| Formula | Space group | expt. | Method | Mean atomic volume at T = 300 K (r²SCAN, lattice vibrations included) [A^3/atom] |
|---|---|---|---|---|
| tetragonal aluminum antimonate | I41md, tetragonal | - | r2SCAN, at 300 K with vibrations | 10.31 |
| CuAu-ordered copper indium sulfide | - | CuInS2 (I-42d): volume 21.22 Å³/atom (diffraction) | r2SCAN, at 300 K with vibrations | 21.43 |